Simulation summary

r²SCAN+rVV10 shifted to the HSE06 gap gives H1 K1 Se1 (P21/m) a direct absorption edge (α = 1 μm⁻¹) of 3.83 eV, a calculated offset of the absorption onset above the band gap of 0.03 eV, a direct absorption edge (α = 10 μm⁻¹) of 4.79 eV, a direct absorption coefficient at 589 nm of 0.00 per μm and an ideal solar cell efficiency for a 0.5 μm thick absorber with direct absorption only of 0.2 %.
HSE06 hybrid DFT gives pseudowollastonite-type strontium metasilicate (+0.8% (100) biaxial strain) an a-axis length of 12.31 Å, a unit-cell parameter b of 7.225 Å, a length of lattice vector c of 10.98 Å, a D_calc of 3.596 g/cm3, a mean nearest-neighbour distance of 1.785 Å and a shortest O–X distance (X in the first shell) of 1.592 Å. When SrSiO3 (C2/c) is measured, a = 12.305, b = 7.129, c = 10.861 Å (single crystal, single-crystal diffraction, on the paper's own axes). When unstrained SrSiO3 (monoclinic, C2/c) is measured, the density is 3.65 g/cm³.
r2SCAN meta-GGA gives Ag1 Ba2 Ir1 O6 (Fm-3m) an optical dielectric constant (real part, 633 nm) of 5.2 and an optical dielectric constant (imaginary part, 633 nm) of 3.9.
r2SCAN meta-GGA predicts that As3 La10 Sn3 (P-62m) has a magnetic ordering (Curie) temperature of 14 K, a magnetic transition temperature (MFA) of 19 K, a Weiss temperature of 18 K and a magnon band width of 92 meV.
r²SCAN+rVV10 predicts that Bi2 Sb1 Te1 (R-3m) has an antimony 5p occupation number per atom of 3.4, a mean energy of the filled antimony 5p states measured from the Fermi level of -2.92 eV, a tellurium 5s occupation number per atom of 1.9, a mean energy of the filled tellurium 5s states measured from the Fermi level of -11.62 eV, a tellurium 5p occupation number per atom of 4.2 and a mean energy of the filled tellurium 5p states measured from the Fermi level of -3.24 eV.
r²SCAN+U predicts that Ni2TiO4 (nickel orthotitanate) (Cmmm) has a maximum local magnetic moment of 1.67 μ_B, a saturation magnetisation μ_0M_s of 0.00 T and an energy advantage of parallel spin alignment over the best alternative arrangement of -92.2 meV per magnetic atom.
GFN1-xTB (tight binding) predicts that Cu1 Rh8 (I4/mmm) (+1.5% [001]/[100] shear strain) has a strain-induced change in total energy of 0.500 meV/atom and a shear stress component of 0.811 GPa.
HSE06 hybrid DFT predicts that LiCu2AgZrSe4 (P-42m) has a calculated band gap E_g of 2.45 eV.
HSE06 hybrid DFT gives As2 Se4 Sn1 (Cmcm) a calculated band gap E_g of 0.27 eV.
r²SCAN+rVV10 predicts that Cu1 Mn1 Na1 Te2 (P3m1) has an energy above the ground-state hull of 11 meV/atom, a cohesive energy per atom of 3.33 eV per atom, a D_calc of 5.30 g/cm3 and a ΔH_f (incl. SOC) of -0.579 eV per atom.
r2SCAN meta-GGA predicts that the (01-12) Ca2 In1 Pd3 surface (R-3m) (terminated by a half layer of PdIn, with Ca beneath) has a vacuum work function of 3.39 eV.
r2SCAN meta-GGA gives Ba1 Ca5 Zn6 (Cmmm) an optical dielectric constant (real part, 633 nm) of -5.1 and an optical dielectric constant (imaginary part, 633 nm) of 11.
r2SCAN meta-GGA gives the (10-11) Mg2 P2 Sr1 surface (P-3m1) (Mg-terminated, with P beneath) an outward relaxation of surface Mg atoms relative to the slab center of -0.31 Å.
r2SCAN meta-GGA gives Ru1 Ta1 Zr2 (Imm2) an energy width ΔE of the hyperbolic window of 0.00 eV and an average interband contribution to Im(ε) in the 800–2500 nm range of 39.
r2SCAN meta-GGA predicts that Bi2 O5 S1 (P1) has an electron Fröhlich parameter α_e of 3.47, an e⁻ polaron binding energy of 165 meV, a Fröhlich electron-phonon coupling parameter for holes of 3.13, a stabilisation energy of the hole polaron of 151 meV, a hole effective mass including the polaron correction of 2.2 m_0 and a mean polar LO phonon energy of 46 meV.
DFT-LDA gives Br2 I1 Na1 (P63/mmc) a V/N of 33.7 Å3/atom.
r²SCAN+rVV10 predicts that Fe1 Ni1 Ta1 Ti1 (F-43m) (remark: doubtful) has a calculated band gap E_g of 0.00 eV.
HSE06 hybrid DFT gives Am5CmN6 (C2/m) a calculated band gap E_g of 0.00 eV.
HSE06 hybrid DFT predicts that IrF4 (iridium(IV) fluoride) (P21/c) has a calculated direct band gap of 2.05 eV.
r²SCAN+rVV10 shifted to the HSE06 gap gives K2MnGeTe4 (I-42m) a long-wavelength index of refraction of 2.65, an electronic contribution to the dielectric constant of 7.03, a refractive index at 589 nm of 3.27, a Δn (long-wavelength limit) of 0.330, a birefringence at 589 nm of 0.633 and a direct absorption edge (α = 1 μm⁻¹) of 1.70 eV.
HSE06 hybrid DFT gives an O vacancy defect (VO) in a-SnO2 (remark: this method failed its lab check; a learned potential made the glass; only 2 of 6 sites gave a value) a standard deviation of the (0/-2) charge transition level above the VBM across sites of 0.23 eV.
r2SCAN meta-GGA gives Ca2 In2 Mg1 (P4/mbm) a CIELAB lightness L* of 81, a CIELAB a* of 0.00, a CIE 1976 b* coordinate of 11 and a C* of 11.
r2SCAN meta-GGA gives Ni7 P4 Y3 (C2/m) a single-crystal elastic constant C11 of 255 GPa, a single-crystal elastic constant C12 of 102 GPa, a single-crystal elastic constant C13 of 78.9 GPa, a single-crystal elastic constant C22 of 266 GPa, a single-crystal elastic constant C23 of 105 GPa and a single-crystal elastic constant C33 of 259 GPa.
r²SCAN+rVV10 predicts that I6 K2 Th1 (P-31m) has a formation energy of -1.52 eV per atom.
r²SCAN shifted to the HSE06 gap predicts that Al1 Cr1 P1 (I4mm) has an ordinary-ray index of refraction at a wavelength of 589 nm of 5.42 and a refractive index for 589 nm light polarised parallel to the c-axis of 5.71.
r²SCAN+rVV10 gives PrCd(100) [Pm-3m]/ThSe(100) [Fm-3m] a work of separation (WoS) of 1.43 J m-2, a shortest interatomic distance across the interface of 2.87 Å and a CPD of 0.350 eV.
r2SCAN meta-GGA gives Ge3 Hf2 Si1 Ta6 (C2) an average distance between Si and its 10 nearest neighbours of 2.651 Å and an average distance between Ge and its 10 nearest neighbours of 2.683 Å.
r²SCAN + SOC gives Cu2 K1 Na1 Se2 (P-3m1) a band gap E_g including spin-orbit coupling (r2SCAN) of 0.54 eV.
r²SCAN+rVV10 predicts that amorphous germanium-tellurium-selenium (15 at.% Ge, 10 at.% Te and 75 at.% Se) (remark: a learned potential made the glass) has an average Z*(Ge) of 2.43 e, an average Z*(Se) of -0.58 e and an average Z*(Te) of 0.70 e.
r²SCAN+U predicts that Cr1 F6 V1 (R-3) (at 300 kelvin) has a 50% quantile of the κ_L-weighted phonon frequency distribution of 86 cm-1 and a 90% quantile of the κ_L-weighted phonon frequency distribution of 260 cm-1.
r2SCAN meta-GGA gives O8 Pd6 Y1 (Fm-3m) a net spin moment of 0.05 μ_B/atom.
r²SCAN+rVV10 gives Bi1 Cl6 Cs2 In1 (P21/c) an energy above the ground-state hull of 96 meV/atom, a cohesive energy per atom of 3.15 eV per atom, a D_calc of 3.84 g/cm3 and a ΔH_f (incl. SOC) of -1.642 eV per atom.